When beta-InSe (P6₃/mmc) (-1% uniaxial strain along [0001]) is calculated with PET-MAD-S 1.6+D3(BJ) (machine-learned potential) (remark: without LO-TO splitting), the highest optical phonon frequency at Γ is 233 1/cm. In the lab, unstrained InSe (P63/mmc) shows a highest zone-centre phonon of 227 cm⁻¹ (micro-Raman at room temperature).

We ran PET-OMat-S (machine-learned potential) on CoCu₁₁ (C2/m) (remark: without LO-TO splitting) and found that its highest optical phonon frequency at Γ is 258 1/cm.

We ran vdW-DF-cx on covellite CuS (remark: without LO-TO splitting) and found that its highest optical phonon frequency at Γ is 438 1/cm. As measured, CuS (hexagonal covellite, P63/mmc) has a highest zone-centre phonon of 474.6 cm⁻¹ (powder, nanostructure, Raman spectroscopy).

When Cd(CH₄N₂S)₂(SCN)₂·2H₂O (P1̄) is calculated with r2SCAN+rVV10 (remark: without LO-TO splitting), the highest optical phonon frequency at Γ is 3564 1/cm.

When Cu₂CaSiSSe₃ (Cm) is calculated with PBEsol (remark: without LO-TO splitting), the highest optical phonon frequency at Γ is 488 1/cm.

We ran PET-OMat-S (machine-learned potential) on Lu₆PdIn₂ (P6̄2m) (remark: without LO-TO splitting) and found that its highest optical phonon frequency at Γ is 133 1/cm.

We ran PBEsol on V4W (R-3m) (remark: without LO-TO splitting) and found that its highest optical phonon frequency at Γ is 267 1/cm.

When wurtzite AlAs (P6₃mc) is calculated with r2SCAN (remark: without LO-TO splitting), the highest optical phonon frequency at Γ is 366 1/cm. Experimentally, AlAs (zinc blende, F-43m) has a highest zone-centre phonon of 363 cm⁻¹ (Raman).